First-principles data

formula  space group  system  functional  remark  result  expt.
UBaRa₂O₆  P2₁/c, No. 14  -  r²SCAN  -  shear modulus μ 31 GPa; elastic modulus (E) 82 GPa  -
perovskite CaCsH₃  Pm-3m, No. 221  -  QSGW with the vertex  -  bandgap Eg (QSGW + vertex) 5.93 eV; vertex-corrected QSGW direct band gap 5.93 eV  -
K₂IBr  Fm-3m, No. 225  -  HSE06  -  calculated smallest direct gap 5.19 eV  -
GaInSSe  R3m, No. 160  two-dimensional structure, 2-layer  SevenNet-0+D3(BJ) (machine-learned potential)  -  cleaving energy 0.29 J m⁻²  -
LiTlO2  I41/amd  -  r²SCAN, of the electrons alone  -  refractive index 2.439; n_max − n_min 0.156  -
LaI₃  Cmcm, No. 63  -  r²SCAN+rVV10  -  density 5.52 g/cm^3; decomposition energy ΔEd (compound minus competing phases) -187 meV per atom; E_coh per atom 3.92 eV/atom  density 5.6 g/cm³ (orthorhombic, 298 K), cohesive energy 3.67 eV per atom (heats of formation)
Al₂TaTi  P4/mmm, No. 123  -  r²SCAN  without LO-TO splitting  ω_max(Γ) 315 1/cm  -
AlRhRuTa  P4mm, No. 99  -  PBEsol  -  E_f -0.66 eV/atom  -
NiW₂TiB₃  Cmcm, No. 63  -  r²SCAN+rVV10  -  total magnetic moment per atom 0.00 μB per atom  -
AuRb₃O  P6₃/mmc, No. 194  -  r²SCAN+rVV10  -  atomic volume 31.5 A^3/atom  AuRb3O (Pm-3m): volume 33.29 Å³/atom (diffraction)
Cs3LiCd2Sn2  C2/m  -  r²SCAN  -  density 4.27 g/cm^3; decomposition energy ΔEd (compound minus competing phases) 27 meV per atom; E_coh per atom 1.83 eV/atom  -
InPd₂KP₂  P-3m1, No. 164  -  a learned potential, which relaxed it where DFT didn't  -  MLIP-relaxed volume 20.24 A^3/atom; MLIP formation energy of the MLIP-relaxed structure -0.338 eV/atom; energy relative to competing phases after MLIP-only relaxation 230 meV per atom  -
LiNO₃  R-3c, No. 167  -  PBEsol  -  atomic volume 9.4 A^3/atom  -
rock-salt NaBr  -  -  PBEsol  -  a-axis lattice constant 5.915 Å; density 3.302 g/cm^3; average nearest-neighbor distance 2.958 Å; average distance d_avg from Br to the 6 nearest atoms 2.958 Å  a = 5.97 Å, density 3.2 g/cm³ (cubic, 298 K)
Ba₁₀N₅ClBr₄  R-3m, No. 166  -  PET-OMat-S (machine-learned potential)  -  atomic volume 30.0 A^3/atom  -
CdSe  P6₃/mmc, No. 194  -  rSCAN  -  atomic volume 23.2 A^3/atom  CdSe (P63mc): volume 28.05 Å³/atom (diffraction)
wurtzite ZnSe  -  -  PBE  -  calculated band-gap energy 1.18 eV  band gap 2.87 eV (at 15 K, by transmission spectroscopy, on a single crystal)
K4Sb3AsO12  R-3m  -  HSE06  -  calculated band-gap energy 2.66 eV  -
AuGd₂ON  I-4m2, No. 119  -  r²SCAN  -  atomic volume 19.8 A^3/atom  -
AlB2-type TiB₂  P6/mmm, No. 191  -  PBE  doubtful  free-carrier plasma energy averaged over all directions 3.567 eV; unscreened plasma energy in the basal plane 3.664 eV  -
Ba2SrPd2  R-3m  (0001) surface  r²SCAN  -  specific surface energy 0.23 J m⁻²  -
Ag₃Mg  I4/mmm, No. 139  v_Ag (q = 0) (site 2 of 2), Ag-rich limit, 32-atom supercell  PBE+D3(BJ)  doubtful: it includes the strain energy of another functional's geometry  energy of formation 1.15 eV  -
PtCs₆S₂  P-62m, No. 189  -  r²SCAN+rVV10  -  atomic volume 38.7 A^3/atom  -
CuNaTe  P4/nmm, No. 129  -  HSE06  -  calculated smallest direct gap 1.70 eV; calculated band gap with SOC 1.47 eV  -